Task: estimate the r2SCAN with spin–orbit coupling result for La$_2$Ag$_2$O$_2$TeSe [P4mm, no. 99].
Answer: ratio of electrical conductivity to relaxation time at 900 K without doping 0.00045 ×10¹⁸ per Ω m s

Q: What does PBE0+SOC give for ordered InAs$_{0.25}$P$_{0.25}$Sb$_{0.5}$ [I-4, no. 82]?
A: The theoretical bandgap is 0.93 eV.

Task: estimate the r2SCAN+rVV10 result for ordered Zr$_{0.5}$Ti$_{0.5}$Te$_2$ [P2/m, no. 10].
Answer: stiffness coefficient c$_{46}$ -5.6 GPa

Q: What does r2SCAN+rVV10 give for ordered TiTe$_{0.5}$S$_{1.5}$ [Pm, no. 6]?
A: The real relative permittivity (n² − k²) at 633 nm is 3.9 and the imaginary part of the dielectric constant at a wavelength of 633 nm is 10.

Task: estimate the r2SCAN+rVV10 result for the barium zirconium telluride BaZrTe$_3$ [Pnma, no. 62].
Answer: DOS effective mass m$_d$* of the conduction band 1.0 mₑ, conduction band effective density of states N$_c$ at 300 K 2.6e+19 cm⁻³, ΔE to next CB 0.00 eV, hole effective mass 0.60 mₑ, hole DOS effective mass 1.2 mₑ and hole effective density of states (Nv) at 300 K 3.5e+19 cm⁻³

Q: What does vdW-DF-cx give for the La-Ir-Ag compound La$_2$Ir$_2$Ag [Immm, no. 71] (on the lattice of La2Ir2Cu)?
A: The electronic DOS in a window of about ±0.2 eV centered on the Fermi energy is 0.665 states/eV per atom.

Task: estimate the HSE06 result for substitutional Ge on the As site in InAsS$_3$ [Pnma, no. 62] (remark: further charges may be stable).
Answer: trap level E$_t$ − E$_v$ (1-/1+) 0.77 eV and trap depth E$_c$ − E$_t$ (1-/1+) 0.89 eV

Q: What does HSE06 give for ZnNbCu4 [F-43m] (on the lattice of MgNbCu4)?
A: The lowest zone-center optical phonon frequency (negative if imaginary) is 64.43 cm^-1.

Q: What does HSE06 give for a random alloy of Al1.75Co0.25O3 [R-3c]?
A: The theoretical electronic band gap E$_g$ with SOC included is 4.63 eV.

Task: estimate the r2SCAN result for the Pd-Au-Sn compound Pd$_4$Au$_3$Sn [I4/mmm, no. 139].
Answer: reflectance at 450 nm 52 %, reflectance at 550 nm 58 %, reflectance at 633 nm 60 % and reflectance at 650 nm 60 %

Q: What does HSE06 give for NH$_4$MnCl$_3$ [P2$_1$/c, no. 14]?
A: The size of the largest magnetic moment inside any manganese atomic sphere is 4.47 μB.
In the lab, NH4MnCl3 (cubic, orthorhombically distorted below TN, Pm-3m) shows an ordered moment of 5 μB (for Mn, 4.2 K).

Task: estimate the r2SCAN+DMFT at 600 K with a fixed double counting, paramagnetic result for the lithium vanadium phosphide Li$_5$VP$_3$ [Imm2, no. 44] (double counting: fixed, bands: r2scan, kelvin: 600).
Answer: energy gap from paramagnetic DMFT 0.0 eV, max. long-lived local moment m$_z$ (DMFT, PM phase) 0.96 μB and maximum DMFT instantaneous local moment √⟨m_z²⟩ 1.92 μB

Q: What does r2SCAN give for SrTa2O6 [P4/mmm]?
A: The maximum phonon frequency is 994 cm^-1, the highest LO phonon frequency at Γ is 992 cm^-1, the average phonon wavenumber is 335 cm^-1, the Debye temperature from the first moment of the phonon density of states is 642 K, the largest frequency gap in the phonon band structure is 58 cm^-1 and the E$_{ZPE}$ is 62.2 meV per atom.

Q: What does r2SCAN+SOC give for In substituting for Zn in CaZnHf2N4 [Cmcm] (1 in 4)?
A: The substitution energy is 2.63 eV.

Task: estimate the r2SCAN+U result for the manganese titanium vanadium oxide MnTiV$_2$O$_6$ [P1, no. 1].
Answer: incompressibility 199 GPa

Q: What does r2SCAN give for the Hf-Ni-Ir-Zn compound HfNiIrZn [I-4m2, no. 119]?
A: The real relative permittivity (n² − k²) at 633 nm is -1.9 and the imaginary part of the dielectric constant at a wavelength of 633 nm is 21.

Q: What does r2SCAN+rVV10 give for AgInTe2 [Pna21]?
A: The B/G ratio is 3.31, the longitudinal sound velocity is 3.22 km s⁻¹, the transverse elastic wave velocity v$_t$ is 1.50 km s⁻¹, the average sound speed v$_{avg}$ is 1.68 km s⁻¹, the Debye temperature T$_D$ is 156 K and the lower limit of lattice thermal conductivity is 0.33 W m-1 K-1.
Experiment gives AgInTe2 (I-42d) a mean speed of sound of 1.704 km/s (polycrystal) and a Debye temperature of 155.9 K (extrapolated to 0 K). Experiment gives AgInTe2 (diamond-like, I-42d) a longitudinal speed of sound of 3.159 km/s (ceramic, ultrasonic resonance interference) and a transverse speed of sound of 1.516 km/s (ceramic, ultrasonic resonance interference).

Task: estimate the HSE06 result for a native S interstitial in hexagonal Y$_2$O$_2$S [P-3m1, no. 164] (remark: further charges may be stable).
Answer: trap level E$_t$ − E$_v$ (2-/0) 2.59 eV and trap depth E$_c$ − E$_t$ (2-/0) 1.55 eV

Q: What does r2SCAN give for the hafnium zirconium nitride HfZr$_2$N$_4$ [Cmcm, no. 63]?
A: The minimum Hf–N interatomic distance is 2.13 Å and the minimum Zr–N interatomic distance is 2.16 Å.

Q: What does r2SCAN+U and HSE06 give for double perovskite Ca2MnWO6?
A: The highest infrared-active longitudinal optical mode frequency is 746 cm^-1.

Q: What does r2SCAN+U give for the cesium lithium plutonium bromide CsLiPuBr$_6$ [P-31c, no. 163]?
A: The magnetic moment is 0.44 μB per atom.

Q: What does r2SCAN give for KIrTeO$_6$ [Imma, no. 74]?
A: The main component V$_{zz}$ of the EFG tensor at K is 0.37 ×10²¹ V/m², the electric field gradient asymmetry η at the potassium nucleus is 0.01, the abs(C$_Q$) for K is 0.545 MHz, the position of the highest-frequency peak in the potassium NQR spectrum is 0.272 MHz, the main component V$_{zz}$ of the EFG tensor at Te is 12.0 ×10²¹ V/m² and the electric field gradient asymmetry η at the tellurium nucleus is 0.46.

Q: What does r2SCAN give for the tantalum niobium vanadium nitride TaNbVN$_3$ [P-6, no. 174]?
A: The unit-cell edge length a is 5.111 Å, the c lattice constant is 2.825 Å, the mass density is 9.529 g/cm3 and the mean NN distance is 2.058 Å.

Task: estimate the r2SCAN+rVV10 with HSE06 band edges result for the tetragonal AgGaSe$_2$(110)/tetragonal BaTiO$_3$(110) heterojunction.
Answer: valence band offset (AgGaSe$_2$ relative to BaTiO$_3$) 2.73 eV and conduction band offset (AgGaSe$_2$ relative to BaTiO$_3$) 0.831 eV

Task: estimate the PBEsol result for ordered In$_{0.8}$Al$_{0.2}$As$_{0.2}$Sb$_{0.8}$ [R3m, no. 160].
Answer: lowest zone-center optical phonon frequency (negative if imaginary) 26.12 cm^-1, direction-averaged lattice contribution to the thermal conductivity at 300 K 9.018 W m-1 K-1, κ$_{ph}$(300 K) perpendicular to the c axis 9.931 W m-1 K-1 and average lattice thermal conductivity of the isotopically pure crystal at 300 K 9.062 W m-1 K-1

Task: estimate the r2SCAN result for Zr2RuIn [P4/mmm] (at 16 GPa).
Answer: lowest zone-center optical phonon frequency (negative if imaginary) 104.7 cm^-1

Task: estimate the r2SCAN result for Zr2AuGa [P4/mmm].
Answer: mean atomic volume 19.0 Å^3/atom

Task: estimate the r2SCAN on a learned potential's paths result for Sr migration by the vacancy mechanism in Sr2Sb2O7 [Imma] (charge: 2, path: the easiest).
Answer: migration barrier 1.73 eV

Q: What does r2SCAN with spin–orbit coupling give for the copper chromium vanadium sulfide CuCrVS$_4$ [Imma, no. 74]?
A: The Cu orbital magnetic moment (spin quantization axis along c) is 0.015 μB, the V orbital magnetic moment (spin quantization axis along c) is -0.024 μB, the μ$_{orb}$ of Cu (spins ∥ b) is 0.014 μB and the μ$_{orb}$ of V (spins ∥ b) is -0.027 μB.

Task: estimate the r2SCAN+rVV10 shifted to the HSE06 gap result for the cesium thallium bromide CsTlBr$_4$ [P2$_1$2$_1$2$_1$, no. 19].
Answer: n (E ∥ a, λ = 589 nm) 2.06, refractive index n along [010] at λ = 589 nm 2.05 and refractive index n in the crystallographic c direction at λ = 589 nm 2.08

Q: What does HSE06 give for the AgCuZnSiTe4 (110) surface [I-4] (outermost layer half a plane of AgCuTe2, subsurface Te, from the bulk band edges)?
A: The valence band maximum below the vacuum level is 5.49 eV.

Task: estimate the r2SCAN+rVV10 result for the cesium silver gadolinium bromide Cs$_2$AgGdBr$_6$ [Fm-3m, no. 225].
Answer: valence band edge splitting ΔE$_v$ between spin channels 0.05 eV and onset of opposite-spin states above the bottom of the conduction band 0.89 eV